Computed values

Within PET-MAD-S 1.6+D3(BJ) (machine-learned potential), O3 Te1 in R-3c, #167 (-3% biaxial strain in the (0001) plane) is found to have a volume per atom of 10.9 A^3/atom. Experiment gives unstrained O3 Te1 (R-3c) a volume of 11.27 Å³/atom (diffraction).
Al2 Zn4 Zr3 in C2/m, #12 was studied in r2SCAN, where its free-carrier plasma energy without interband screening equals 3.63 eV, its minimum unscreened plasma energy over polarizations equals 2.94 eV, its lowest plasmon energy ħω_pl equals 15.67 eV, its solar-weighted absorptance of an optically thick sample equals 49 %, its daylight transmission at 10 nm thickness equals 29 % and its hyperbolic window width equals 0.00 eV.
Pt2 Rh1 S4 in Imma, #74 was studied in r2SCAN, where its color coordinate L* equals 76, its redness (a*) equals -2, its b* (CIELAB color) equals 0.00 and its CIELAB chroma C* equals 2.
Within r²SCAN+rVV10, Pr1 Se4 Tl2 Y1 in P2/m, #10 is found to have an electron effective mass along the a axis of 0.44 m_0, an electron effective mass along the b axis of 0.71 m_0 and an effective electron mass along c* of 5.4 m_0.
Cu2 La1 Lu1 O2 S2 in P4mm, #99 was studied in rSCAN (remark: doubtful: it includes the strain energy of another functional's geometry), where its formation energy equals -2.21 eV atom⁻¹.
Within r²SCAN+rVV10, As4 Ba2 Ga2 Sr1 in C2/m, #12 (at 300 K) is found to have a κph ∥ a of 1.5 W m-1 K-1, a κ_lat (b axis) of 2.7 W m-1 K-1 and a κL,c of 1.3 W m-1 K-1.
Ge1 Hf4 Zn1 in P4/mcc, #124 was studied in r2SCAN, where its electronic density of states at the Fermi level N(EF) equals 0.87 per eV per atom.
spinel MgRh2O4 was studied in HSE06, where its net magnetic moment μ equals 0.00 Bohr magnetons per atom.
O2 Pb1 in P-3m1, #164 was studied in HSE06, where its theoretical band-gap energy equals 1.34 eV. Experiment gives O2 Pb1 (β, P42/mnm) an optical gap of 1.7 eV.
Within r2SCAN, Pd1 Th1 Zr2 in Cmcm, #63 is found to have a current spin polarisation (positive for majority spin) of 0.00 %, a minimum directional plasma frequency of 2.48 eV, a largest principal value of the plasma frequency tensor of 4.14 eV, a ρλ product of 13.5 10⁻¹⁶ Ω m², a resistivity times electron mean free path along the axis where the product is smallest of 9.5 10⁻¹⁶ Ω m² and a resistivity times electron mean free path along the axis where the product is largest of 24.8 10⁻¹⁶ Ω m².
P21 HfZrO4(001) on Fm-3m Cu(100) was studied in r²SCAN+rVV10 (remark: this method missed its lab check), where its zero-frequency relative permittivity of the film's bulk crystal in the out-of-plane direction equals 19.9 and its bulk ε∞ of the film material along the surface normal equals 4.82.
GeP2Se6 in R3 was studied in r²SCAN+rVV10, where its F_vib including zero-point energy at 50 K equals 34 meV atom⁻¹, its F_vib including zero-point energy at 100 K equals 29 meV atom⁻¹, its F_vib including zero-point energy at 200 K equals 8 meV atom⁻¹, its F_vib including zero-point energy at 298 K equals -24 meV atom⁻¹, its F_vib including zero-point energy at 600 K equals -162 meV atom⁻¹ and its F_vib including zero-point energy at 1000 K equals -404 meV atom⁻¹.
Within PBEsol, Au3 Cu1 Ti4 in Pmm2, #25 is found to have a largest site-resolved magnetic moment of 0.55 μB, a saturation magnetization of 0.00 T, an absolute value of the spin polarization at EF of 0.00 % and a magnetic energy difference ΔE = E_other − EFM (lowest-energy other order) of -15 meV per magnetic atom.
The Dy vacancy (VDy) in Cs3 Dy1 S6 Tb2 in C2/m, #12 (in the growth that favours it most) was studied in r²SCAN+rVV10 with HSE06 band edges (remark: further charges may be stable), where its E_f(q = -3, EF = E_VBM) equals 7.64 eV.
Substitutional Mg on the Al site (MgAl) in Al1 Ga1 S4 Sr1 in P4/nbm, #125 was studied in r²SCAN with HSE06 band edges (remark: further charges may be stable), where its (0/1-) acceptor level above the valence band equals 0.95 eV and its (0/1-) acceptor level below the conduction band equals 2.79 eV.
C1 Ca2 Ir2 Si2 in C2/m, #12 was studied in r2SCAN, where its N(EF) with SOC equals 0.50 per eV per atom and its E_coh with spin-orbit coupling equals 5.54 eV atom⁻¹.
Within r²SCAN+rVV10, Bi2 La4 S1 Se1 in Imma, #74 is found to have a theoretical band-gap energy of 0.00 eV.
Within r²SCAN+rVV10, Bi2Te2BrCl in P3m1 is found to have a hull distance of 0.0 meV atom⁻¹, a crystal binding energy relative to isolated atoms of 2.78 eV atom⁻¹, a crystallographic density Dx of 6.41 g/cm³ and an E_form (SOC) of -0.557 eV atom⁻¹.
C5 Si2 Ta2 Ti1 in P3m1, #156 (P3m1 order with 10% unlike pairs) was studied in OFR2 (remark: doubtful: it includes the strain energy of another functional's geometry), where its ΔE relative to the P3m1 ordered structure (20% unlike pairs) equals -1.223 meV atom⁻¹.
Within r²SCAN+rVV10, substitutional Ga on the Zn site (GaZn) in Ti3 W1 Zn2 in P4/mmm, #123 (1 in 8) is found to have a density of states within about 0.4 eV of the Fermi energy of 0.773 states/eV per atom.
Within r²SCAN+rVV10, Br12 Ca3 Cs4 In1 in Im-3m, #229 is found to have a hull distance of 42 meV atom⁻¹, a crystal binding energy relative to isolated atoms of 3.52 eV atom⁻¹ and a crystallographic density Dx of 3.94 g/cm³.
Ca1 Ga2 Se4 in P-42m, #111 was studied in r2SCAN, where its theoretical band-gap energy equals 1.42 eV.
Within r2SCAN, Cr1 Ti1 W6 in P4/mmm, #123 is found to have an imaginary part of the interband dielectric function at 0.5 eV of 59, an imaginary part of the interband dielectric function at 0.75 eV of 41, an imaginary part of the interband dielectric function at 1 eV of 40, an imaginary part of the interband dielectric function at 1.25 eV of 36, an imaginary part of the interband dielectric function at 1.5 eV of 32 and an imaginary part of the interband dielectric function at 2 eV of 26.
Within r2SCAN, In2 S3 in Fddd, #70 is found to have a maximum polar LO phonon wavenumber of 309 cm^-1.